compound, symmetry, case, functional, remark, result, experimental value
Zn5SeS4, P3m1, -, r2SCAN, -, valence-band hole effective mass within the ab plane 0.65 m_0, -
Y2ScRh4Ge3, P-4m2, -, r2SCAN, -, G-modulus 37.4 GPa; Young modulus 103 GPa; Poisson's ratio 0.38; ρ 7.83 g/cm³; bulk modulus 141 GPa; universal anisotropy index A^U 1.1, -
BaAuInGe2, I4mm, -, r2SCAN, -, interband part of Im ε(ω) at a photon energy of 3 eV 13; interband part of Im ε(ω) at a photon energy of 5 eV 6.6, -
diamond (carbon), -, -, Boltzmann equation in r2SCAN, -, "fraction of the phonon thermal conductivity carried by interband tunneling at 300 K (r2SCAN BTE) 0.00 %; ratio of maximum to minimum directional lattice thermal conductivity at 300 K from the Boltzmann transport equation with the r2SCAN functional 1.00; lowest principal lattice thermal conductivity at 300 K from the phonon Boltzmann equation with r2SCAN force constants 2320.69 W m⁻¹ K⁻¹; mean relative phonon linewidth at 300 K (BTE, r2SCAN) 0.00 %; average lattice thermal conductivity at 300 K (r2SCAN) 2320.7 W m⁻¹ K⁻¹", "thermal conductivity = 2400 W/(m K) (single crystal, 295 K)"
amorphous Si91Al9 oxynitride with 81% N, -, -, r2SCAN, a learned potential made the glass, static k value 8.264, -
strontium sulfide (100) (Fm-3m)/ruthenium diselenide (100) (Pa-3), -, -, r2SCAN+rVV10 with HSE06 band edges, -, barrier height for holes going from the film to the substrate -0.249 eV; barrier height for electrons going from the substrate to the film 1.94 eV, -
YZrRu2, P4/mmm, -, r2SCAN, -, interband part of Im ε(ω) at a photon energy of 3 eV 16; interband part of Im ε(ω) at a photon energy of 5 eV 11, -
ZrSi2O6, C2/c, zirconium-site aluminum, r2SCAN with HSE06 band edges, -, zero-phonon transition energy for electron capture by the q = 0 defect 5.26 eV; relaxation energy for electron capture in charge state 0 1.49 eV; average vibrational quantum for electron capture by a centre of charge 0 83 meV; lower-bound estimate of the Huang–Rhys parameter S for electron trapping in charge state 0 17.9; classical electron capture barrier ΔE_b (initial charge 0) 2.38 eV; PL band maximum ħω_max for radiative capture of a CBM electron in charge state 0 3.77 eV, -
FePt2, Immm, -, HLE17, -, net spin moment 1.3 μ_B/atom, -
TlTaS3, Pnma, "thallium-on-sulfur antisite, Wyckoff 4c, x = 0.31, y = 0.25, z = 0.5", r2SCAN with HSE06 band edges, further charges may be stable, unpaired-electron count n_unp at a net charge of +3 0.00; unpaired-electron count n_unp at a net charge of +2 1, -
Ca2Ga2O2Se3, P-3m1, at 600 K, r2SCAN+rVV10, -, frequency at which the normalised accumulated lattice thermal conductivity reaches 50% 54 1/cm; frequency at which the normalised accumulated lattice thermal conductivity reaches 90% 123 1/cm, -
AgAuBr4, C2/c, -, r2SCAN+SOC, -, SOC-induced valence-band spin splitting 0.00 meV; k-linear spin-splitting coefficient of the valence band 0.00 eV Å; conduction-band spin splitting Δ_c 0.00 meV; conduction-band spin-splitting constant α 0.00 eV Å, -